Benchmark for CaF2 (Fm-3m)

Static dielectric constant: calculated: HSE06 7.68; r2SCAN0 6.71; LDA 7.212; revPBE+D3 8.52; PBEsol 8.014; PBE 8.481; PBE+D3(BJ) 8.065; PBE0 7.6; r2SCAN+D3 7.02; RPBE 10.2; r2SCAN 7.21; r2SCAN+rVV10 6.9; PBE+D3 8.071; AM05 8.571 | lab: 6.7; 6.85 (at audio frequency); 6.8 (at 300 K, by the method of substitution, on single crystals); 6.81 (fluorite)
Transverse speed of sound: calculated: PBE 3.51 km/s; revPBE 3.37 km/s; LAK 3.77 km/s; revPBE+D3 3.48 km/s; LDA 3.72 km/s; optB86b-vdW 3.59 km/s; AM05 3.54 km/s; rVV10 3.59 km/s; vdW-DF2 3.58 km/s; r2SCAN 3.71 km/s; PBE+D3 3.55 km/s; PET-OMAD-S (machine-learned potential) 3.651 km/s; vdW-DF3-opt2 3.61 km/s; PBEsol 3.601 km/s | lab: 3.64 km/s (isotropic average); 3.62 km/s (fluorite, isotropic polycrystal average); 3760 m/s, or 3.76 km/s; 3.659 km/s (fluorite, 298 K, Hill average of single-crystal constants, pulse ultrasonic)
Entropy at 300 K: calculated: PBE 72.81 J/(K mol CaF2); r2SCAN 66.09 J/(K mol CaF2); PBEsol 69.18 J/(K mol CaF2); PET-OMAD-S (machine-learned potential) 69.48 J/(K mol CaF2); LDA 64.89 J/(K mol CaF2) | lab: 68.9 J/(mol K) (standard entropy, fluorite, 298 K)
C44: calculated: SCAN 35.8 GPa; PBE 28.97 GPa; revPBE 24.1 GPa; revTPSS 33 GPa; SevenNet-0 (machine-learned potential) 26.73 GPa; r2SCAN 35.4 GPa; BEEF-vdW 25.7 GPa; optB86b-vdW 32.2 GPa; HSE06 32.4 GPa; PBE0 32.7 GPa; vdW-DF2 30.2 GPa; LDA 38.8 GPa; PBEsol 33.47 GPa; vdW-DF3-opt2 33 GPa | lab: 33.8 GPa (single crystal, 295.5 K)
Cohesive energy: calculated: RPA, on the r2SCAN structure 5.2 eV/atom; diffusion Monte Carlo on cohesion (with LDA's fixed nodes) 5.44 eV/atom; PBE 5.33 eV/atom; diffusion Monte Carlo, on the r2SCAN structure 5.41 eV/atom; the RPA on formation and cohesion (on r2SCAN's orbitals) 5.2 eV/atom; AFQMC on cohesion (with the RPA's size correction) 5.45 eV/atom; AFQMC, on the r2SCAN structure 5.45 eV/atom; r2SCAN 5.53 eV/atom; r2SCAN+rVV10 5.62 eV/atom; AFQMC 5.448 eV/atom | lab: 1548 kJ/mol, or 5.348 eV per atom (enthalpy of atomization)
Band gap: calculated: PBE+D3(BJ) 7.27 eV; SCAN+rVV10 7.90 eV; mTASK 11.27 eV; LDA 7.08 eV; BEEF-vdW 7.26 eV; mBJ 10.30 eV; GW (G0W0@r2SCAN) 10.82 eV; sX-LDA 9.37 eV; r2SCAN+rVV10 7.97 eV; HSE06 9.45 eV; MN15-L 6.72 eV; r2SCAN 8.03 eV; GW (G0W0@PBEsol) 10.64 eV; GW (G0W0@LDA) 10.75 eV | lab: 11.8 eV (indirect)